DFT results

When the In₀.₀₆₂₅Al₀.₈₁₂₅Ga₀.₁₂₅As/Al₀.₉₃₇₅Ga₀.₀₆₂₅As₀.₈₁₂₅Sb₀.₁₈₇₅ interface, strained to GaAs (110) is calculated with HSE06 + SOC, the ΔEc (Al₀.₉₃₇₅Ga₀.₀₆₂₅As₀.₈₁₂₅Sb₀.₁₈₇₅ relative to In₀.₀₆₂₅Al₀.₈₁₂₅Ga₀.₁₂₅As) is -0.161 eV, the ΔEv (In₀.₀₆₂₅Al₀.₈₁₂₅Ga₀.₁₂₅As relative to Al₀.₉₃₇₅Ga₀.₀₆₂₅As₀.₈₁₂₅Sb₀.₁₈₇₅) is -0.277 eV, the calculated band gap Eg of In₀.₀₆₂₅Al₀.₈₁₂₅Ga₀.₁₂₅As is 1.898 eV and the calculated band gap Eg of Al₀.₉₃₇₅Ga₀.₀₆₂₅As₀.₈₁₂₅Sb₀.₁₈₇₅ is 1.460 eV.
We ran r2SCAN with HSE06 band edges on a Cu-for-Mg substitution in cubic magnesium arsenide in No. 206 (remark: further charges may be stable) and found that its no-phonon line energy for electron trapping by the defect in charge state 0 is 1.25 eV, its lattice relaxation energy for electron capture by the 0 charge state is 0.20 eV, its average phonon energy ⟨ħω⟩ for electron trapping at a defect of charge 0 is 32 meV, its HR factor S, lower limit (e⁻ capture, charge state 0) is 6.5, its classical CC-diagram barrier to nonradiative electron trapping by a defect of charge 0 is 1.34 eV and its Eem (radiative e⁻ capture, initial charge 0) is 1.05 eV.
When P63/mmc Ti2GaC(0001) on P-6m2 WC(10-11) is calculated with r2SCAN+rVV10, the work of separation W_sep is 4.95 J/m², the minimum atom–atom distance between film and substrate is 2.33 Å and the V_CPD is 0.618 eV.
When α-tin monosulfide (at p = 4.5 GPa) is calculated with DFT (r2SCAN), the longest Sn bond length in the first coordination shell is 2.636 Å and the relative volume variation is -11.32 %.
When Ca₃Ti₂O₇ in No. 139 is calculated with DFT (r2SCAN) (remark: has imaginary modes), the ε_inf is 4.95, the refraction index is 2.22, the linear birefringence is 0.015, the reflectivity below the band gap is 0.144, the electronic polarisability is 19.5 Å³ per formula unit and the highest polar LO phonon frequency is 826 cm^-1. Experiment gives Ca3Ti2O7 (Cmc21) a refractive index of 2.22 (at 589 nm, in the basal plane).
We ran vdW-DF-cx on GaSe in Pnnm and found that its cell volume per atom is 22 Å³ per atom. As measured, GaSe (P63/mmc) has a volume of 24.13 Å³/atom (diffraction).
We ran hybrid DFT (HSE06) on In on Si's site next to interstitial C in diamond cubic Si in Fd-3m (remark: shallow levels aren't counted) and found that its highest stable charge state q_max is 0 e and its most negative thermodynamically stable charge state is -1 e.
We ran r2SCAN + SOC on conduction electrons in Cd₃Te₂S in No. 156 (remark: The undoped crystal's own electrons and holes change the coefficient by 10 μV/K or more up to 10¹⁸ per cm³ at 600 K and up to 10¹⁹ at 900 K, and the second set's often at heavier doping and lower temperature too. Those values hang on the gap, and on giving electrons and holes the same relaxation time. r2SCAN usually makes a gap too narrow. HSE06 gives these bands a gap of 0.70 eV) and found that its peak τ-scaled power factor σS²/τ at 300 K is 1.2 ×10¹⁰ W/(m K² s), its peak τ-scaled power factor σS²/τ at 600 K is 3.5 ×10¹⁰ W/(m K² s) and its peak τ-scaled power factor σS²/τ at 900 K is 6.5 ×10¹⁰ W/(m K² s).
When strontium amide in No. 14 is calculated with DFT (r2SCAN), the occupation n_2p per N atom is 4.5, the occupied N 2p band centre relative to the VBM is -2.60 eV, the occupation n_1s per H atom is 0.4 and the occupied H 1s band centre relative to the VBM is -5.75 eV.
We ran DFT (r2SCAN) on HfCu₆Al₆ in No. 71 and found that its Re(ε) at 633 nm is -2.0 and its imaginary part of the dielectric constant at a wavelength of 633 nm is 22.
We ran DFT (r2SCAN) on ZnRu₂O₆ in No. 150 (300 K) and found that its force from third-order IFCs as % of that from second-order IFCs at classical thermal displacements is 15, its percent 4-phonon contribution to τ⁻¹ of heat-carrying phonons is 3 and its 100 × κC/(κP + κC) is 7.
When langasite-type BTGS is calculated with DFT (r2SCAN), the n (E ⊥ c) is 1.804 and the index of refraction for c-polarized light is 1.849.
When Rb₂KAg₃Bi₂ in No. 166 is calculated with r2SCAN + SOC, the valence-band spin splitting is 0.00 meV, the spin-splitting parameter α of the valence band is 0.00 eV Å, the conduction band spin-splitting energy is 0.00 meV and the spin-splitting coefficient αCB is 0.00 eV Å.
When C₁₇H₁₇NO₂S in No. 4 is calculated with r2SCAN+rVV10, the electron effective mass along a is 1.6 m₀, the electron effective mass along the b axis is 5.4 m₀ and the me* (⊥ ab) is 12 m₀.
When Rb₂PmPuTe₄ in No. 10 is calculated with r2SCAN+rVV10, the cell volume per atom is 38 Å³ per atom.
When PdCu₆Au in No. 187 is calculated with DFT (r2SCAN), the bulk modulus K is 164 GPa.
When AuRu(SO₄)₂ in No. 2 is calculated with DFT (r2SCAN), the average Bader volume of Au is 31.7 Å³, the average Bader volume of Ru is 12.0 Å³, the average Bader volume of S is 3.6 Å³ and the average Bader volume of O is 14.3 Å³.
We ran DFT (r2SCAN) on La6Co2Sb in Immm and found that its heat of formation is -0.3 eV atom⁻¹.
When a (100) slab of Cs₂SnBrI₃ in No. 71 (thickness t = 5.8 Å) is calculated with HISS, the calculated bandgap energy is 2.4 eV.
When NiZnSb₂ in No. 164 is calculated with DFT (r2SCAN), the energy width ΔE of the hyperbolic window is 0.00 eV and the average interband dielectric loss factor ε″ over the 800–2500 nm band is 53.
When MgAl₂VO₆ in No. 1 (600 K) is calculated with r2SCAN+U, the frequency at 50% cumulative lattice thermal conductivity is 119 cm^-1 and the frequency at 90% cumulative lattice thermal conductivity is 309 cm^-1.
We ran hybrid DFT (HSE06) on Lu₂CN₂O₂ in No. 194 (remark: doubtful: it includes the strain energy of another functional's geometry) and found that its heat of formation is -2.3 eV atom⁻¹.
When Ca₂Sb₂O₆(O₂) in No. 2 is calculated with DFT (r2SCAN), the occupation n_5s per Sb atom is 0.7, the occupied Sb 5s band centre relative to the VBM is -8.12 eV, the occupation n_5p per Sb atom is 1.1, the occupied Sb 5p band centre relative to the VBM is -4.73 eV, the occupation n_2p per O atom is 5.0 and the occupied O 2p band centre relative to the VBM is -2.63 eV.
When KInGe2Cl8 in P-1 is calculated with r2SCAN+rVV10, the EFG Vzz (K) is -1.90 ×10²¹ V/m², the K-site field-gradient asymmetry parameter is 0.33, the K NQCC (absolute value) is 2.77 MHz, the position of the highest-frequency peak in the potassium NQR spectrum is 1.41 MHz, the EFG Vzz (In) is -13.3 ×10²¹ V/m² and the In-site field-gradient asymmetry parameter is 0.17.